{"compound": "Mn2RuAuSb2", "space_group": "P-4m2", "method": "HSE06", "theoretical band gap Eg [eV]": 0.00}
{"compound": "MgRh5", "space_group": "R32", "system": "-2.4% biaxial strain in the (0001) plane", "method": "WC", "theoretical band gap Eg [eV]": 0.00}
{"compound": "SnAlTi6", "space_group": "P-6m2", "system": "1:1 superlattice", "method": "rSCAN", "theoretical band gap Eg [eV]": 0.00}
{"compound": "ZnLaSbS", "space_group": "R-3m", "method": "HSE06", "theoretical band gap Eg [eV]": 0.34}
{"compound": "TaTi5SiC3", "space_group": "P3m1", "method": "HSE06", "theoretical band gap Eg [eV]": 0.00}
{"compound": "MnIrZrMg", "space_group": "F-43m", "method": "r2SCAN+SOC", "theoretical band gap Eg [eV]": 0.00}
{"compound": "MnBiO4", "space_group": "I4_1md", "method": "HSE06", "theoretical band gap Eg [eV]": 0.00}
{"compound": "PtMgSr3O6", "space_group": "R-3c", "method": "GW (G0W0 from r2SCAN)", "theoretical band gap Eg [eV]": 5.09}
{"compound": "ScMgNO", "space_group": "Pbcm", "system": "at 6 GPa", "method": "HSE06", "theoretical band gap Eg [eV]": 2.71}
{"compound": "InAg2Ta", "space_group": "F-43m", "method": "HSE06", "theoretical band gap Eg [eV]": 0.00}
{"compound": "RuUH6", "space_group": "R-3m", "method": "HSE06", "theoretical band gap Eg [eV]": 2.26}
{"compound": "In6S7", "space_group": "P21/m", "method": "PBE0", "theoretical band gap Eg [eV]": 1.55, "expt.": "band gap 0.75 eV (intrinsic dark conductivity)"}
{"compound": "MnBiTeO6", "space_group": "P2_1/c", "method": "r2SCAN+U", "theoretical band gap Eg [eV]": 1.56}
{"compound": "melilite-type MnBa2Si2O7", "method": "HSE06", "theoretical band gap Eg [eV]": 4.40}
{"compound": "ThCr2Si2-type Co2SrSi2", "system": "(001) in-plane biaxial strain of -0.5%", "method": "SOGGA", "theoretical band gap Eg [eV]": 0.00}
{"compound": "beta′-Cu4Ti", "system": "+4.5% biaxial strain in (001), no Poisson relaxation", "method": "PBEsol", "theoretical band gap Eg [eV]": 0.00}